## SrMgPt4Sn2 [R-3m]
rSCAN results
remark: doubtful: it includes the strain energy of another functional's geometry
formation energy: -0.73 eV per atom

## HP-Bi2O3
r2SCANh results
volume: 16.0 Å³ per atom
measured: Bi2O3 (P-421c): volume = 16.91 Å³/atom (diffraction)

## TaNiSi [P-62m], (10-10) surface plane, film 5.3 angstroms in thickness
BEEF-vdW results
remark: doubtful: it includes the strain energy of another functional's geometry
surface energy: 2.85 J/m²

## CsSrNp2O7 [P4/mmm]
r2SCAN shifted to the HSE06 gap results
refractive index at long wavelengths: 2.11
electronic permittivity: 4.44
refractive index at 589 nm: 2.41
birefringence at long wavelengths: 0.131
birefringence at 589 nm: 0.471
onset of direct absorption at 1 per μm: 2.32 eV

## GaMo4Te4Se4 [F-43m]
r2SCAN results
electron density of states mass: 10 m_e
effective density of conduction states at 300 K: 8.4e+20 per cm³
distance to the next conduction band of its spin: 0.66 eV
distance to the conduction bottom of the other spin: 0.73 eV
hole mass: 3.5 m_e
hole density of states mass: 2.4 m_e

## Ti8Ta [I4/mmm]
r2SCAN results
reflectance (450 nm): 50 %
reflectance (550 nm): 50 %
reflectance (633 nm): 53 %
reflectance (650 nm): 53 %

## Ca2Ta2O7 [C2/m], N_O center, direct coordinates 0 0 0.5, Wyckoff symbol 2c
r2SCAN with HSE06 band edges results
remark: further charges may be stable
zero phonon line (electron capture at charge 0): 3.95 eV
relaxation energy (electron capture at charge 0): 1.07 eV
mean phonon energy (electron capture at charge 0): 57 meV
lower bound on the Huang Rhys factor (electron capture at charge 0): 18.8
emission peak if radiative (electron capture at charge 0): 2.88 eV

## Mn6NiRh [P4/mmm]
r2SCAN results
interband ε2 (3 eV): 18
interband ε2 (5 eV): 8.1

## Pd6PtAu [P4/mmm]
r2SCAN results
shear modulus: 52.1 GPa
Young's modulus: 143 GPa
Poisson ratio: 0.37
density: 14 g/cm³
hydrostatic bulk modulus: 189 GPa
universal anisotropy index: 0.68

## KInBr4 [Pnna], Ni_In center
r2SCAN+rVV10 with HSE06 band edges results
remark: further charges may be stable
transition level above valence band (0/-1): 2.17 eV
transition level below conduction band (0/-1): 1.93 eV

## WMo2S2Se2Te2 [P3m1], (0001) biaxial strain, ε = -1%
r2SCAN+D3(BJ) results
strain normal to the (0001) plane: 0.365 %

## Ti2Fe2Ir2InGa [P-4m2]
r2SCAN results
nearest neighbours (Ir–Ga): 2.61 Å
nearest neighbours (Ti–Ir): 2.61 Å
nearest neighbours (Ti–Fe): 2.63 Å
nearest neighbours (Fe–In): 2.71 Å

## Ca3LaGe2 [Pmc21]
r2SCAN results
shear modulus: 23.4 GPa
Young's modulus: 59.3 GPa
Poisson ratio: 0.27
density: 3.91 g/cm³
hydrostatic bulk modulus: 42.2 GPa
universal anisotropy index: 0.20

## HfTi2N4 [Cmcm]
HSE06+SOC results
undoped conductivity over relaxation time (300 K): 7.3 ×10¹⁸ per Ω m s
undoped conductivity over relaxation time (600 K): 9.4 ×10¹⁸ per Ω m s
undoped conductivity over relaxation time (900 K): 12 ×10¹⁸ per Ω m s

## La4AsNSe2 [P2/m]
r2SCAN+rVV10 results
elastic constant (C44): 61.0 GPa
elastic constant (C55): 59.1 GPa
elastic constant (C66): 46.7 GPa
elastic constant (C15): -21.3 GPa
elastic constant (C25): 22.6 GPa
elastic constant (C35): -0.1 GPa

## Ba8Au2Zn [P1]
r2SCAN results
volume: 48.4 Å³ per atom

## Ca3Pt2As3 [Cmcm]
r2SCAN results
permittivity at 633 nm (ε1): 7.7
permittivity at 633 nm (ε2): 14

## LuZrFeGe2 [C2/m]
MACE-MPA-0 (machine-learned potential) results
volume: 17.9 Å³ per atom

## Fr2KZrOF5 [I4mm]
r2SCAN results
electron mass (in the ab plane): 0.47 m_e
electron mass (along c): 0.39 m_e

## Sr3MnTi2O9 [P-3m1]
r2SCAN+U results
Curie Weiss temperature: -59 K

## Pt2Ni3B2 [C2/m], neutral B vacancy, 35-atom cell
vdW-DF2 results
density of states within about 0.4 eV of the Fermi level: 0.724 states/eV per atom

## TaCuGe24Si32P6 [P1]
r2SCAN results
shear modulus: 55 GPa
Young's modulus: 135 GPa

## film of Cd(0001) on ε-TaN-structured TaN(10−11)
r2SCAN+rVV10 results
work of separation: 1.51 J/m²
work of adhesion (at most twice the metal's surface energy): 0.92 J/m²
contact angle: 0 degrees
spacing: 2.07 Å

## CsMoO(P2O7) [P2_1/c]
r2SCAN+U results
energy above hull: 0.0 meV/atom
density: 3.76 g/cm³